With GAM, we obtain for FeIr4In3 (P4/mmm, No. 123) (-2.4% (001) biaxial strain) (remark: doubtful: it relaxed to a cell whose proportions differ from the given one's by over 8%) a theoretical band gap of 0.00 eV. With HSE06+D3, we obtain for ordered GaSe0.5S0.5 (R3m, No. 160) a theoretical band gap of 2.00 eV. With DD-r2SCANH, we obtain for Ca4Bi6O13 (Amm2) a theoretical band gap of 3.65 eV. Experimentally, Ca4Bi6O13 (Amm2) has a band gap of 2.82 eV (powder, diffuse reflectance). With r2SCAN+rVV10, we obtain for Cs2ScGaTe4 (Fddd, No. 70) a theoretical band gap of 2.03 eV. Calculations on PbGe3S4 (Pmmm, No. 47) with DFT (PBEsol) yield a theoretical band gap of 0.00 eV. With hybrid DFT (HSE06), we obtain for copper(I) sulfide (P21, No. 4) a theoretical band gap of 0.69 eV. Measurements on Cu2S (P21/c) find a band gap of 1.2 eV (p-type). With DFT-LDA, we obtain for Au2SbAsS4 (P1, No. 1) a theoretical band gap of 0.67 eV. Calculations on BBO (R3c, No. 161) with hybrid DFT (HSE06) yield a theoretical band gap of 6.61 eV. In experiments on it, the optical gap is 6.43 eV. With DFT (r2SCAN), we obtain for MgHgSi2P4 (I-4, No. 82) a theoretical band gap of 1.80 eV. Calculations on RuPSe (P21/c, No. 14) with DFT (PBEsol) yield a theoretical band gap of 0.31 eV. With hybrid DFT (HSE06), we obtain for Cs2CoSeSF (Cm) (+2% uniaxial strain along [11-20]) a theoretical band gap of 1.90 eV. Calculations on Ag2Al2Se3S (C2, No. 5) with hybrid DFT (HSE06) yield a theoretical band gap of 2.50 eV.